r2SCAN+U gives Co2BaO4 (#44) an average volume per atom of 16 A^3/atom. at 1064 nm, r2SCAN carried to HSE06's gap by Miller's rule predicts that Si2B3O4N3 (#8) (wavelength: 1064) has a max. d_eff (phase-matched, λ = 1064 nm) of 3.08 pm/V, a nonlinear optical figure of merit d²/n³ for phase matching at 1064 nm of 2.07 pm²/V², a Kurtz–Perry effective NLO coefficient d_KP at a fundamental wavelength of 1064 nm of 2.33 pm/V and a maximum second-order NLO coefficient d with the second harmonic co-polarized with the 1064 nm pump of 4.25 pm/V. When TlInSe2 (I4/mcm) is measured, the volume is 27.77 Å³/atom (diffraction). LDA gives TlSe-type thallium indium diselenide an average volume per atom of 26 A^3/atom. In the lab, NaF (Fm-3m) shows a shear modulus of 30.7 GPa, a Young's modulus of 77 GPa (polycrystal, 298 K), a C11 of 108.5 GPa (4.2 K), a C12 of 23.8 GPa (NaCl type, single crystal, 300 K), a C44 of 27.94 GPa (300 K) and a Poisson's ratio of 0.24 (cubic, 293 K, polycrystal average from single-crystal data). PBE predicts that rock-salt NaF (Fm-3m) has a VRH shear modulus G of 30.09 GPa, a Young's modulus (Voigt–Reuss–Hill average) of 74.11 GPa, a stiffness matrix element C11 of 93.92 GPa, a stiffness matrix element C12 of 22.02 GPa, a stiffness matrix element C44 of 26.72 GPa and a ν_VRH of 0.231. r2SCAN predicts that BiLu2As (#194) has an average volume per atom of 26 A^3/atom. r2SCAN predicts that the (100) ordered Ge0.75Si0.25 surface (#12) (6.5 Å thick hydrogen-passivated film) has a conduction band minimum below the vacuum level of 3.4 eV. r2SCAN predicts that Ta2EuLi2O7 (#139) has an average volume per atom of 12 A^3/atom. PBE predicts that Si substituting for Ga (next to 1 As and 3 P) in Ga3PAsSb (P3m1) (1 in 12) has a unit-cell parameter a of 4.137 Å, a unit-cell edge length c of 10.05 Å, a mean distance between the dopant and its 4 nearest neighbours of 2.402 Å and a change in cell volume per atom of 0.093 %. TASK gives half-Heusler PdTiGe an effective mass of electrons of 1.19 m_0. PBE+U gives InPt2Eu2 (#15) a formation energy per atom of -0.8 eV/atom. r2SCAN gives Be2Ta2C3 (#194) a mass density of 10.52 g cm⁻³, a crystal binding energy relative to isolated atoms of 6.99 eV/atom and a density of states at the Fermi energy of 0.365 per eV per atom. PET-OMAD-S (machine-learned potential) predicts that defect chalcopyrite cadmium indium telluride (#82) has a VRH shear modulus G of 13.63 GPa, a Young's modulus (Voigt–Reuss–Hill average) of 34.54 GPa, a stiffness matrix element C11 of 35.45 GPa, a stiffness matrix element C12 of 18.37 GPa, a stiffness matrix element C13 of 19.86 GPa and a stiffness matrix element C33 of 35.71 GPa. G₀W₀@r2SCAN (with r2SCAN's spin-orbit coupling added) predicts that elpasolite YNaCs2Br6 (#225) has a calculated G0W0+SOC direct band gap of 7.07 eV and a calculated offset of the smallest direct gap above the band gap in G0W0 with SOC of 0.00 eV. r2SCAN gives WHfN2 (#187) a formation energy per atom of -1.0 eV/atom. SCAN predicts that ordered Cd0.5Zn0.5Se (#156) (remark: doubtful: it includes the strain energy of another functional's geometry) has a formation energy per atom of -0.7 eV/atom. r2SCAN+rVV10 predicts that NiMgI2 (#156) has a net magnetization of 0.0 Bohr magnetons per atom.